[r²SCAN+rVV10] SnN2S2 (C2/m): m*_DOS,h = 5.7 m₀, effective valence band density of states (300 K) = 3.4e+20 per cm³, valence-band separation Ev1 − Ev2 = 0.05 eV
[r2SCAN] Sc3PdPt2In3 (P-62m): density of states at the Fermi energy = 0.64 per eV per atom
[r2SCAN] Pt5Al (C2/m): volume-specific absorption cross-section σ_abs/V of a small sphere in H₂O (400–700 nm) = 15 μm²/μm³, volume-specific absorption cross-section σ_abs/V of a small sphere in H₂O (700–1350 nm) = 3.2 μm²/μm³
[r2SCAN] NiAs-type cobalt monoantimonide, neutral antimony vacancy defect (VSb), Sb-rich conditions (remark: ends as Co on Sb's site beside a vacancy of Co): formation energy before relaxation = 3.14 eV, change in total magnetization = 6.5 μB
[PET-OMat-S (machine-learned potential)] Pt7Ni (Fm-3m): lowest zone-centre optic mode frequency (negative when imaginary) = 65.83 cm⁻¹
[r2SCAN] Lu6WO12 (R-3): highest principal lattice thermal conductivity (LTC) at 300 K from an r2SCAN phonon BTE calculation = 4.87 W m⁻¹ K⁻¹
[r2SCAN] Ho2O2Se (P-3m1) (remark: 4f levels left out): rate of change of the band gap with pressure = 12.7 meV/GPa, calculated volume deformation potential of the band gap aV = -1.59 eV, calculated volume deformation potential of the minimum direct band gap = -3.28 eV, inverse volume compressibility = 125 GPa
[PET-OMat-S (machine-learned potential)] nickel germanide (P6/mmm): volume per atom = 14.4 Å³/atom [experiment: NiGe (Pnma): volume = 13.40 Å³/atom (diffraction)]